Computed values

- Ruddlesden–Popper Cs2SnI2Cl2 (space group I4/mmm): r2SCAN+rVV10 gap slope with pressure -167 meV/GPa, calculated gap slope with log volume 2.90 eV, calculated least direct gap slope with log volume 2.90 eV, hydrostatic bulk modulus 17.4 GPa
- Sr2Sn(Se4)(OH)6·6H2O (space group P-1): r2SCAN+rVV10 gap slope with pressure -32.6 meV/GPa, calculated gap slope with log volume 1.10 eV, calculated least direct gap slope with log volume 1.32 eV, hydrostatic bulk modulus 33.9 GPa
- chromium oxyhydroxide (space group R3m, no. 160): r2SCAN+U+rVV10 gap slope with pressure 5.0 meV/GPa, calculated gap slope with log volume -0.64 eV, calculated least direct gap slope with log volume -0.64 eV, log moment slope with log volume 0.13, hydrostatic bulk modulus 129 GPa [experiment: CrO(OH) (Pmn21): bulk modulus 191 GPa (300 K, synchrotron X-ray diffraction to 6.2 GPa)]
- ilmenite-type manganese metastannate: r2SCAN+U gap slope with pressure -1.0 meV/GPa, calculated gap slope with log volume 0.16 eV, calculated least direct gap slope with log volume 0.15 eV, log moment slope with log volume 0.08, hydrostatic bulk modulus 155 GPa [experiment: MnSnO3 (perovskite structure, Pnma): bulk modulus 196 GPa (powder, isothermal, zero-pressure value from 7-20 GPa data, derivative assumed 4, static compression)]
- CaRu(PO4)2 (space group C2/m, no. 12): r²SCAN gap slope with pressure -7.5 meV/GPa, calculated gap slope with log volume 0.55 eV, calculated least direct gap slope with log volume -0.30 eV, log moment slope with log volume 0.03, hydrostatic bulk modulus 73.6 GPa
- ZnGeTeO6 (space group P312, no. 149): r²SCAN gap slope with pressure 40.0 meV/GPa, calculated gap slope with log volume -5.77 eV, calculated least direct gap slope with log volume -5.23 eV, hydrostatic bulk modulus 144 GPa
- potassium hexafluorogermanate (space group P-3m1, no. 164): r²SCAN gap slope with pressure 89.9 meV/GPa, calculated gap slope with log volume -3.03 eV, calculated least direct gap slope with log volume -2.91 eV, hydrostatic bulk modulus 33.7 GPa
- lithium orthotitanate (space group Cmcm, no. 63): r²SCAN gap slope with pressure 7.5 meV/GPa, calculated gap slope with log volume -0.64 eV, calculated least direct gap slope with log volume -0.79 eV, hydrostatic bulk modulus 85.8 GPa
- Ti3O3N2 (space group Cmc21): r²SCAN gap slope with pressure 2.8 meV/GPa, calculated gap slope with log volume -0.54 eV, hydrostatic bulk modulus 197 GPa
- Mg30ZnNiO32 (space group P4/mmm): r2SCAN+U gap slope with pressure 10.0 meV/GPa, calculated gap slope with log volume -1.69 eV, hydrostatic bulk modulus 169 GPa
- BaTiTeO6 (space group P312, no. 149): r²SCAN gap slope with pressure 8.2 meV/GPa, calculated gap slope with log volume -0.74 eV, calculated least direct gap slope with log volume -0.74 eV, hydrostatic bulk modulus 89.6 GPa
- PrTeCl (space group P4/nmm, no. 129): r2SCAN+rVV10 (remark: 4f levels left out) gap slope with pressure -39.4 meV/GPa, calculated gap slope with log volume 2.59 eV, calculated least direct gap slope with log volume 2.59 eV, hydrostatic bulk modulus 65.6 GPa
- BaGd2NiO5 (space group Immm, no. 71): r2SCAN+U gap slope with pressure -30.1 meV/GPa, calculated gap slope with log volume 4.19 eV, calculated least direct gap slope with log volume 3.33 eV, log moment slope with log volume 0.02, hydrostatic bulk modulus 139 GPa
- Pb3(IO3)2Cl4 (space group C2/c, no. 15): r²SCAN gap slope with pressure -98.6 meV/GPa, calculated gap slope with log volume 2.78 eV, calculated least direct gap slope with log volume 2.83 eV, hydrostatic bulk modulus 28.2 GPa
- aluminum arsenate (space group I41md, no. 109): r²SCAN gap slope with pressure 32.6 meV/GPa, calculated gap slope with log volume -7.43 eV, calculated least direct gap slope with log volume -7.43 eV, hydrostatic bulk modulus 228 GPa [experiment: AlAsO4 (low-quartz type, P3121): bulk modulus 36 GPa (single crystal, single-crystal X-ray diffraction in diamond-anvil cell)]
- MgVO(PO4) (space group P-1): r2SCAN+U gap slope with pressure -0.8 meV/GPa, calculated gap slope with log volume 0.09 eV, calculated least direct gap slope with log volume -0.58 eV, log moment slope with log volume 0.15, hydrostatic bulk modulus 116 GPa
- ilmenite-type magnesium titanate: r²SCAN gap slope with pressure 10.4 meV/GPa, calculated gap slope with log volume -1.83 eV, calculated least direct gap slope with log volume -1.93 eV, hydrostatic bulk modulus 177 GPa [experiment: bulk modulus 161 GPa (single crystal, high-pressure single-crystal X-ray diffraction)]
- CuTe2Cl (space group P21/c): r2SCAN+rVV10 gap slope with pressure -67.8 meV/GPa, calculated gap slope with log volume 1.43 eV, calculated least direct gap slope with log volume 0.54 eV, hydrostatic bulk modulus 21.1 GPa
- MgScCrS4 (space group Imma): r²SCAN gap slope with pressure 1.1 meV/GPa, calculated gap slope with log volume -0.09 eV, log moment slope with log volume 0.33, hydrostatic bulk modulus 79.7 GPa
- Sr2AuAs (space group R-3m, no. 166): r2SCAN+rVV10 gap slope with pressure -113 meV/GPa, calculated gap slope with log volume 3.52 eV, calculated least direct gap slope with log volume -0.88 eV, hydrostatic bulk modulus 31.1 GPa
- CeOBr (space group P4/nmm): r2SCAN+rVV10 gap slope with pressure -42.1 meV/GPa, calculated gap slope with log volume 1.92 eV, calculated least direct gap slope with log volume 1.91 eV, log moment slope with log volume 0.02, hydrostatic bulk modulus 45.6 GPa
- lithium holmium tetraphosphate (space group C2/c, no. 15): r²SCAN (remark: 4f levels left out) gap slope with pressure 57.2 meV/GPa, calculated gap slope with log volume -3.45 eV, calculated least direct gap slope with log volume -3.51 eV, hydrostatic bulk modulus 60.2 GPa
- Hg3SiS2F6 (space group P-3m1, no. 164): r2SCAN+rVV10 gap slope with pressure 4.8 meV/GPa, calculated gap slope with log volume -0.14 eV, calculated least direct gap slope with log volume -1.81 eV, hydrostatic bulk modulus 30.1 GPa
- SrGa2GeO6 (space group C2/c, no. 15): r²SCAN gap slope with pressure 15.4 meV/GPa, calculated gap slope with log volume -0.99 eV, calculated least direct gap slope with log volume -0.64 eV, hydrostatic bulk modulus 63.9 GPa